Computed values

[GGA-PBE] 2H delafossite silver cobalt oxide: mean atomic volume = 11 Å3/atom
[GGA-PBEsol] NaNCO in R3m, #160, at p = 7.5 GPa: mean atomic volume = 12 Å3/atom [experimental value: NaNCO (R3m) at ambient pressure: volume = 13.93 Å³/atom (diffraction)]
[r²SCAN] TmMn6Ga6 in Amm2, #38: mean atomic volume = 16 Å3/atom
[PET-OMAD-S (machine-learned potential)] zinc-blende beryllium selenide: mean atomic volume = 17 Å3/atom